Simulation summary

HSEsol predicts that PdPtZnZr (No. 44) (remark: without LO-TO splitting) has a highest zone-center phonon of 195 cm-1.
r2SCAN meta-GGA gives InGa2Al2As5 (I-4m2) (+1.5% uniaxial strain along [110]) (remark: without LO-TO splitting) a highest zone-center phonon of 380 cm-1.
DFT (PBEsol) predicts that BaSr (Pm-3m) (remark: without LO-TO splitting) has a highest zone-center phonon of 94 cm-1.
r2SCAN meta-GGA gives CaO7Ti2Zn2 (No. 44) (remark: without LO-TO splitting) a highest zone-center phonon of 754 cm-1.
r2SCAN meta-GGA predicts that AgBr6Fr2Lu (No. 225) (-0.75% uniaxial strain along [110]) (remark: without LO-TO splitting) has a highest zone-center phonon of 184 cm-1.
DFT (PBEsol) predicts that AgCdAlS3 (Cm) (remark: without LO-TO splitting) has a highest zone-center phonon of 468 cm-1.
r2SCAN meta-GGA gives Li5NaS3Se3Zn3 (No. 157) (remark: without LO-TO splitting) a highest zone-center phonon of 422 cm-1.
r2SCAN meta-GGA predicts that CdS4Sn3 (No. 123) (on the lattice of CdSn3Se4) (remark: without LO-TO splitting) has a highest zone-center phonon of 232 cm-1.
DFT (PBEsol) predicts that CaSe3Sr2 (No. 164) (remark: without LO-TO splitting) has a highest zone-center phonon of 229 cm-1.
r2SCAN meta-GGA gives AsFMg2O4 (No. 9) (remark: without LO-TO splitting) a highest zone-center phonon of 931 cm-1.
r2SCAN+rVV10 predicts that BaSr2MnSe4 (Cmcm) (remark: has imaginary modes; without LO-TO splitting) has a highest zone-center phonon of 243 cm-1.
MACE-MPA-0+D3(BJ) (machine-learned potential) predicts that Br2HK (No. 194) (remark: without LO-TO splitting) has a highest zone-center phonon of 1842 cm-1.
r2SCANh gives O5SrZr2 (No. 62) (remark: without LO-TO splitting) a highest zone-center phonon of 802 cm-1.
r2SCAN0 predicts that pyrite-type MgTe2 (remark: without LO-TO splitting) has a highest zone-center phonon of 220 cm-1.
EAM (force field) gives CoFe3Pt2 (No. 12) (remark: without LO-TO splitting) a highest zone-center phonon of 256 cm-1.
DFT (PBEsol) predicts that β-Lu2O7Si2 (+3% biaxial strain in the (100) plane) (remark: without LO-TO splitting) has a highest zone-center phonon of 1079 cm-1.
PET-OMat-S (machine-learned potential) predicts that CoPt3 (No. 12) (+3.6% biaxial strain in the (001) plane, other dimensions held) (remark: without LO-TO splitting) has a highest zone-center phonon of 164 cm-1.
PET-OMat-S (machine-learned potential) predicts that AgLa2Sc (No. 139) (remark: without LO-TO splitting) has a highest zone-center phonon of 145 cm-1.
DFT (PBEsol) gives V2Ir3Mg (P4/mmm) (remark: without LO-TO splitting) a highest zone-center phonon of 311 cm-1.
r2SCAN meta-GGA gives KS8 (No. 139) (remark: without LO-TO splitting) a highest zone-center phonon of 702 cm-1.
DFT (PBEsol) predicts that AlCuS2 (No. 156) (remark: without LO-TO splitting) has a highest zone-center phonon of 449 cm-1. When AlCuS2 (I-42d) is measured, the highest zone-centre phonon is 446 cm⁻¹ (single crystal, 300 K, Raman scattering).
SevenNet-l3i5 (machine-learned potential) predicts that Sc2O2Se (P-3m1) (remark: without LO-TO splitting) has a highest zone-center phonon of 488 cm-1.
rVV10 predicts that CdI4Pb (No. 12) (remark: without LO-TO splitting) has a highest zone-center phonon of 118 cm-1.
r2SCAN meta-GGA predicts that FrO4Rb2Ta (No. 121) (-2% biaxial strain in the (001) plane) (remark: without LO-TO splitting) has a highest zone-center phonon of 835 cm-1.
DFT (PBEsol) predicts that LiO2Ta (No. 194) (remark: without LO-TO splitting) has a highest zone-center phonon of 682 cm-1.
r2SCAN+rVV10 predicts that GeSb2Se4 (No. 166) (remark: has imaginary modes; without LO-TO splitting) has a highest zone-center phonon of 210 cm-1.
SevenNet-l3i5 (machine-learned potential) gives Ag3In2Ni (No. 10) (remark: without LO-TO splitting) a highest zone-center phonon of 157 cm-1.
DFT (PBEsol) gives ordered In0.6Al0.4As0.6Sb0.4 (No. 160) (+3% biaxial strain in the (10-10) plane, other dimensions held) (remark: without LO-TO splitting) a highest zone-center phonon of 326 cm-1.
r2SCAN meta-GGA predicts that monoclinic FeGe (remark: without LO-TO splitting) has a highest zone-center phonon of 301 cm-1. When FeGe (cubic B20, P213) is measured, the highest zone-centre phonon is 290 cm⁻¹ (single crystal, far-infrared reflectivity).
BEEF-vdW predicts that 2H-Ge (+1.5% shear strain between [0001] and [11-20]) (remark: without LO-TO splitting) has a highest zone-center phonon of 277 cm-1. When unstrained Ge (4-layer polytype, P63/mmc) is measured, the highest zone-centre phonon is 299 cm⁻¹ (powder, Raman).
PET-OMAD-S (machine-learned potential) gives O8Sr6Ti (No. 225) (remark: without LO-TO splitting) a highest zone-center phonon of 574 cm-1.
r2SCAN+U gives ZnIn2CrO6 (P1) (remark: without LO-TO splitting) a highest zone-center phonon of 663 cm-1.